Q: What does SevenNet-l3i5+D3(BJ) (machine-learned potential) give for Ga$_2$InP$_3$ [P6$_3$mc]?
A: The G$_{Hill}$ is 33.14 GPa, the VRH-averaged elastic modulus E is 85.60 GPa, the second-order elastic constant C$_{11}$ is 111.8 GPa, the second-order elastic constant C$_{12}$ is 43.61 GPa, the second-order elastic constant C$_{13}$ is 40.41 GPa and the second-order elastic constant C$_{33}$ is 146.1 GPa.

Q: What does PBE give for GeSnTe$_2$ [Fd$\bar{3}$m]?
A: The formation energy per atom is -0.17 eV/atom.

Q: What does r2SCAN+rVV10 give for BrLuTe [P4/mmm]?
A: The density is 6.56 g/cm³, the energy relative to competing phases is 142 meV per atom and the atomization energy per atom is 4.49 eV/atom.

Q: What does SCAN give for CNNaO [R3m] (at 2.5 GPa) (remark: doubtful: the cell isn't fully relaxed)?
A: The average volume per atom is 12.6 Å3/atom.
When CNNaO (R3m) at ambient pressure is measured, the volume is 13.93 Å³/atom (diffraction).

Task: estimate the r2SCAN+rVV10, from the Fermi surface result for GaNi$_3$Y$_3$ [Cmcm].
Answer: average unscreened plasma frequency 2.92 eV

Q: What does PET-OMat-S (machine-learned potential) give for BCZr$_2$ [P$\bar{3}$m1]?
A: The formation energy per atom is -0.59 eV/atom.

Task: estimate the PBE result for LaLuO$_3$ [P3m1] (+4.5% shear strain between [0001] and [1-100]).
Answer: static dielectric constant ε$_0$ 23.1
Measurements on unstrained LaLuO3 (perovskite, Pnma) find a static permittivity of 22 (single crystal).

Q: What does r2SCAN+D4 give for FHO$_2$Te [P2$_1$2$_1$2$_1$]?
A: The net spin moment is 0.00 μB/atom.

Task: estimate the PBEsol+DMFT at 600 K with U = 4.5 eV result for scacchite (MnCl2) [R-3m] (u: 4.5, double counting: following, kelvin: 600).
Answer: DMFT magnetic-ion character of the band-edge states (lesser of the two edge values, 0 if there is no gap or a broad band defines it) 58 %

Q: What does r2SCAN give for PbPd$_3$S$_4$ [Pmmm]?
A: The DOS within ~0.2 eV of E$_F$ is 0.302 states/eV per atom.

Q: What does LDA give for Se [Pm$\bar{3}$m] (at 1 GPa)?
A: The DOS within ~0.2 eV of E$_F$ is 0.493 states/eV per atom and the average v$_F$ is 16.02 10⁵ m/s.

Task: estimate the r2SCAN result for chalcopyrite BeCN$_2$.
Answer: effective mass of electrons 0.39 m_0

Q: What does r2SCAN give for AgO$_6$TlV$_2$ [C2/c]?
A: The formation energy per atom is -1.99 eV/atom.

Task: estimate the PET-OMAD-S (machine-learned potential) result for zinc-blende GaN [F$\bar{4}$3m].
Answer: average volume per atom 11.4 Å3/atom
When GaN (P63mc) is measured, the volume is 11.52 Å³/atom (diffraction).

Task: estimate the r2SCAN+rVV10 result for Cs2Na2TiSe4 [P42/mcm].
Answer: theoretical E$_g$^dir 2.20 eV

Task: estimate the r2SCAN result for Dion–Jacobson Ba$_2$CsO$_{10}$Ta$_3$.
Answer: density 7.38 g/cm³, energy relative to competing phases -4 meV per atom and atomization energy per atom 6.74 eV/atom

Q: What does r2SCAN+U+rVV10 give for FO$_2$V [Cm]?
A: The average volume per atom is 11.4 Å3/atom.

Task: estimate the r2SCAN result for AgNO3·H2O [C2].
Answer: formation energy per atom -0.56 eV/atom

Task: estimate the PBE result for O$_5$Ta$_2$ [C2/m] (remark: doubtful: it includes the strain energy of another functional's geometry).
Answer: formation energy per atom -2.77 eV/atom
Experiment gives O5Ta2 (phase not stated) a formation enthalpy of -3.1 eV/atom (298 K).

Q: What does PBEsol+DMFT at 600 K with a fixed double counting, paramagnetic give for AlCo$_6$Ni$_{16}$Y$_6$ [Fm$\bar{3}$m] (double counting: fixed, kelvin: 600)?
A: The DMFT spectral gap in the paramagnetic state is 0.0 eV, the mass renormalisation factor within DMFT is 2.0, the Sommerfeld coefficient γ per formula unit from DMFT is 114.8 mJ/(mol K²), the maximum persistent local magnetic moment along one axis in the paramagnetic state (DMFT) is 0.9 Bohr magnetons and the largest equal-time local moment along one axis in DMFT is 1.60 Bohr magnetons.

Q: What does r2SCAN+rVV10 give for the (001) surface of Tl2MgO2Cl4 [C2/m]?
A: The surface energy is 0.12 J m-2.

Task: estimate the r2SCAN result for Ti5As6 [P-31c].
Answer: net spin moment 0.00 μB/atom

Task: estimate the G0W0@r2SCAN result for AgMnF3 [R-3c] (start: r²SCAN).
Answer: G0W0 quasiparticle band gap (r2SCAN starting point) 3.45 eV, minimum spin-conserving direct band gap (r2SCAN+G0W0) 3.55 eV, spin splitting of the conduction band edge (r2SCAN+G0W0) 0.00 eV and valence band edge spin splitting (G0W0 on r2SCAN) 0.00 eV

Q: What does r2SCAN+rVV10 give for AgGe$_2$Se$_4$Tm [Cm]?
A: The density is 6.60 g/cm³ and the energy relative to competing phases is 46 meV per atom.